- arsenolite (As4O6) [Fd-3m]: r²SCAN+rVV10 bulk modulus 14 GPa; vs measured: bulk modulus = 7 GPa (synchrotron powder XRD equation of state)
- Ti3AlN (titanium aluminum nitride) [Cmcm]: r2SCAN bulk modulus 156 GPa
- intermetallic ScZrCuZn [F-43m]: r2SCAN bulk modulus 102 GPa
- Ba2Sc2O5 (barium scandium oxide) [Pbam]: r2SCAN bulk modulus 108 GPa
- intermetallic Sc5Au4In [P4/mmm]: r2SCAN bulk modulus 103 GPa
- chalcopyrite InAuTe2: r²SCAN+rVV10 bulk modulus 52 GPa
- CoPt5As (cobalt platinum arsenide) [P4/mmm]: r2SCAN bulk modulus 216 GPa
- intermetallic MgAgAuAl [F-43m]: r2SCAN bulk modulus 105 GPa
- MgSeO3·6H2O [R3]: r²SCAN+rVV10 bulk modulus 35 GPa
- BiGeTe3 [R3m]: r²SCAN+rVV10 bulk modulus 34 GPa
- NbVO2 (niobium vanadium oxide) [R-3m]: r2SCAN bulk modulus 223 GPa
- full-Heusler MnCo2Ge: r2SCAN bulk modulus 212 GPa
- Ti3W [Fm-3m]: r2SCAN bulk modulus 153 GPa
- intermetallic VGaAl2 [I-4m2]: r2SCAN bulk modulus 133 GPa
- Ga2Al3O8 (gallium aluminum oxide) [C2/m]: PBEsol bulk modulus 181 GPa
- K2TiO3 (potassium titanium oxide) [Imm2]: PET-MAD-S 1.6 (machine-learned potential) bulk modulus 61 GPa